First-principles data

Within r2SCAN, LaCu2Sn (space group P63/mmc) is found to have a formation enthalpy of -0.39 eV/atom.

TiGaRuIr (space group F-43m) (1 + 1 superlattice) was studied in SevenNet-l3i5 (machine-learned potential), where its Debye temperature derived from elastic moduli equals 256.2 K.

A (100) film of RuIn3 (about 7 Å thick, with Cd for the outermost In) was studied in HSEsol+SOC, where its calculated electronic band gap equals 0.00 eV.

Within r2SCAN+rVV10, Ge₃AsP₂ (space group #12) is found to have an energy above the hull (EAH) of 1 meV/atom, a cohesion energy of 3.75 eV/atom and a crystal density of 4.41 g/cm^3.

CuIrSnS₄ (space group #74) was studied in HSE06, where its calculated min. direct gap equals 1.547 eV.

Mg8Rh2Au (space group C2/m) was studied in r2SCAN, where its nearest-neighbour bond length d(Mg–Rh) equals 2.65 Å and its nearest-neighbour bond length d(Mg–Au) equals 2.78 Å.

Within r2SCAN+rVV10, Ba₂N₂Te (space group #15) is found to have an energy above the hull (EAH) of 78 meV/atom, a cohesion energy of 4.53 eV/atom, a crystal density of 5.11 g/cm^3 and a DFT+SOC formation energy of -1.220 eV/atom.

Within r2SCAN, Sc₄Pd₂AuIn (space group #166) is found to have an unscreened plasma frequency of 4.38 eV, a √⟨v_F²⟩ of 4.61 ×10⁵ m/s, a resistivity–mean free path product (ρλ) of 12.4 ×10⁻¹⁶ Ω m², a ħω_p,min of 3.99 eV, a highest plasma frequency ωp in any direction of 4.56 eV and a resistivity–mean free path product along the best axis of 11.6 ×10⁻¹⁶ Ω m².

Within r2SCAN, pyrochlore Hg₂Os₂O₇ is found to have a N(EF) of 0.11 per eV per atom.

Within HSE06, rhenium(VII) fluoride (ReF₇) (space group #2) is found to have a calculated smallest valence-to-conduction band separation at the same k-point of 4.38 eV, a calculated band-gap energy (incl. SOC) of 4.30 eV and a calculated direct band gap with SOC of 4.32 eV.

Within r2SCAN, HfAu3Al (space group Pm-3m) is found to have an interband imaginary permittivity ε″ at 3 eV of 9.6 and an interband imaginary permittivity ε″ at 5 eV of 11.

Within OFR2, orthorhombic perovskite strontium molybdenum trioxide (space group #74) (+2.25% shear strain between [100] and [001]) is found to have a calculated electronic band gap of 0.00 eV.

Within r2SCAN+rVV10 shifted to the HSE06 gap, Rb₅KBi₂ (space group #187) is found to have a n(E ⊥ c) at 589 nm of 2.20 and a refractive index nc at 589 nm of 2.49.

A V(H) center in Na₂CaP₂S₆·8H₂O (space group #15) (site 8f at 0.14 0.5 0.8, in equilibrium with the phases into which the crystal would decompose) was studied in r2SCAN+rVV10 with HSE06 band edges, where its defect formation energy at mid-gap equals 1.54 eV.

Within r2SCAN+rVV10 with HSE06 band edges, a Fe(Hf) center in hafnium disulphide (HfS₂) (space group #166) (in the growth that favours it most) is found to have an E_form at the VBM (q = +1) of 1.37 eV, an E_form at the VBM (q = 0) of 1.72 eV, an E_form at the VBM (q = -1) of 2.35 eV and an E_form at the VBM (q = -2) of 3.91 eV.

In the lab, KGdW2O8 (C2/c) shows a band gap of 4.3 eV (single crystal). Within HSE06, KGdW2O8 (space group C2/c) is found to have a calculated smallest valence-to-conduction band separation at the same k-point of 5.24 eV and a calculated band-gap energy (incl. SOC) of 5.20 eV.

Within r2SCAN with spin–orbit coupling, RbNa2AsO4 (space group I-42m) is found to have a SOC-induced valence-band spin splitting of 0.00 meV and a spin-orbit-induced spin splitting in the conduction band of 0.00 meV.

CoRhZnGe (space group #216) was studied in HSE06, where its calculated electronic band gap equals 0.00 eV.

Within LDA, In₃GaSbAs₃ (space group #6) is found to have an atomic volume of 27.0 Å3/atom.

In₃SnSe₆ (space group #11) was studied in r2SCAN+rVV10, where its number of 4p electrons per selenium atom in filled states equals 4.5 and its DOS-weighted average of E − EF over occupied Se 4p states equals -2.51 eV.

Sr₂Ni₂Sb₂N (space group #2) was studied in HSE06, where its DOS within ~0.4 eV of EF equals 0.414 states/eV per atom.

Sr₂Pd₂GaAl (space group #72) was studied in r2SCAN, where its Pd quadrupolar coupling constant CQ (absolute value) equals 17.3 MHz, its highest zero-field quadrupole resonance frequency of the Pd nuclei equals 5.14 MHz, its Vzz at the Ga nucleus equals -2.39 ×10²¹ V/m², its (Vxx − Vyy)/Vzz at the Ga site equals 0.89, its Ga quadrupolar coupling constant CQ (absolute value) equals 9.87 MHz and its highest zero-field quadrupole resonance frequency of the Ga nuclei equals 5.55 MHz.

Within r2SCAN+rVV10, Ga(010) on YF3(010) (β-YF3 structure) (remark: this method failed a lab check: a work of adhesion's change between two substrates) is found to have a W_sep of 0.230 J m-2 and an adhesion energy Wad (capped at twice the metal's surface energy) of 0.234 J m-2.

Experiment gives unstrained Fe2AlB2 (orthorhombic Fe2AlB2 type, Cmmm) a saturation moment per atom of 0.5 μB (powder, SQUID magnetometry). Within PBEsol+SOC, Fe2AlB2 (space group Cmmm) (+5.4% shear strain between [100] and [001]) is found to have a net magnetization of 0.47 μB/atom.